Calculated properties

With r²SCAN, we obtain for ZrPdZn in P6₃/mmc, hexagonal a bare Drude plasma energy of 4.97 eV, a minimum unscreened ħω_p over polarizations of 4.45 eV, a lowest-energy plasmon of 13.27 eV, a −ε′/ε″ (633 nm) of 0.06, a solar absorptance αs (opaque) of 39 % and a daylight transmittance of a 10 nm film of 18 %.
With r²SCAN, we obtain for Ba₃Sr₂Al₅Sn in P6̄m2, hexagonal a mean imaginary part of the interband dielectric function from 800 to 2500 nm of 21.
Calculations on Hf₄Ru₅Zn in P4/mmm, tetragonal with GGA-PBEsol yield a density of electronic states g(E) within roughly 0.2 eV on either side of the Fermi level of 0.361 states/eV per atom, a modulus of rigidity (Hill average) of 101.6 GPa, a VRH Young's modulus of 262.9 GPa, an elastic tensor component C11 of 373.3 GPa, an elastic tensor component C12 of 136.5 GPa and an elastic tensor component C13 of 125.6 GPa.
With r²SCAN, we obtain for zinc-blende CdS in F-43m (+1% uniaxial strain along [001]) (remark: without LO-TO splitting) a highest-frequency Γ mode without LO–TO splitting of 230 cm-1. In the lab, CdS (F-43m) shows a highest zone-centre phonon of 246 cm⁻¹ (film, 4.1 nm, 100 K, in situ resonant Raman).
Calculations on ordered Mg₀.₅Hg₀.₅S in R3̄m, rhombohedral with SG4 yield a lowest zone-center optical phonon frequency (negative if imaginary) of 80.89 cm-1, an average high-frequency dielectric constant of 6.035, a mean long-wavelength refractive index of 2.457 and an extraordinary minus ordinary refractive index of 0.902.
Calculations on BaBiS₂F in P4/nmm, tetragonal with r2SCAN+rVV10 yield a DOS effective mass md* of the conduction band of 1.3 mₑ, a Nc at 300 K of 3.8e+19 cm⁻³, an E_CB2 − E_CB1 of 0.00 eV, a mh of 0.50 mₑ, a DOS effective mass m*_DOS (holes) of 2.1 mₑ and a 300 K effective density of valence-band states NV of 7.5e+19 cm⁻³.
Calculations on chlorine replacing oxygen in CrVO4-type InPO₄ (site 8f at 0 0.25 0.06, in the growth that favours it most) with r2SCAN with HSE06 band edges yield a formation energy (charge +1, Fermi level at VBM) of -0.97 eV, a formation energy (charge 0, Fermi level at VBM) of 2.88 eV and a formation energy (charge -1, Fermi level at VBM) of 7.18 eV.
Calculations on dilute-limit Co incorporation in BaNi₉As₅ in P6₃/mmc, hexagonal with r²SCAN (remark: it replaces Ni; with a chemical potential of -0.41 eV for the replaced atom) yield a heat of solution with respect to the pure elemental solute of 0.05 eV.
Calculations on KBa₃NpS₆ in R3̄c, rhombohedral with r2SCAN+rVV10 yield a magnetic moment of 0.0 Bohr magnetons per atom.
Calculations on the (110) surface of Cu2ZnSiSeS3 in Cm (ending in half a plane of Zn over S, from the bulk band edges) with HSE06 yield a surface electron affinity (EA) of 3.6 eV.
With r2SCAN+rVV10, we obtain for C5H7ClN2NiO4 in Pna21 an average Bader charge of Ni of 1.31 e, an average Bader charge of C of 0.81 e, an average Bader charge of O of -1.24 e, an average Bader charge of N of -1.30 e, an average Bader charge of H of 0.41 e and an average Bader charge of Cl of -0.71 e.
With r2SCAN+rVV10, we obtain for La5SnSe4 in I4/m a La–Se nearest-neighbor distance of 3.07 Å and a La–Sn nearest-neighbor distance of 3.09 Å.